First-principles data

[PBEsol+DMFT] Ti2InC (space group P63/mmc): γ = 3.084 mJ/(mol K²)
[PBEsol+DMFT] Hg2ZnCo3Zr3 (space group Amm2): γ = 23.958 mJ/(mol K²)
[PBEsol+DMFT] Cu5Mo (space group Cmmm): γ = 9.132 mJ/(mol K²)
[PBEsol+DMFT] (001)-oriented In4Rh surface (space group P4/mmm), 6.0 Å thick layer: γ = 14.200 mJ/(mol K²)
[PBEsol+DMFT] Ag2V3S6Se (space group P-62m): γ = 18.17 mJ/(mol K²)
[PBEsol+DMFT] Mn3Si (space group P63/mmc) (remark: not the ground state): γ = 49.00 mJ/(mol K²) [experiment: Mn3Si (Fm-3m): Sommerfeld coefficient = 68.8 mJ/(mol K²) (roughly, at low temperatures, from the heat capacity, on a polycrystal)]
[PBEsol+DMFT] ZrTiSi (space group Ima2): γ = 4.584 mJ/(mol K²)
[PBEsol+DMFT] GaRu3 (space group Fm-3m): γ = 27.992 mJ/(mol K²)
[PBEsol+DMFT] ordered CoSi1.5Ge0.5 (space group Pn-3m): γ = 2.199 mJ/(mol K²)
[PBEsol+DMFT] (010)-oriented Co3Mo2Si4 surface (space group Imm2), 11.6 Å thick layer: γ = 9.000 mJ/(mol K²)
[PBEsol+DMFT] NbMoSeTe3 (space group P3m1), constrained to the MoVSeTe3 lattice: γ = 11.616 mJ/(mol K²)
[PBEsol+DMFT] WRuO5 (space group Amm2), biaxially strained by -0.75% in the (100) plane: γ = 5.957 mJ/(mol K²)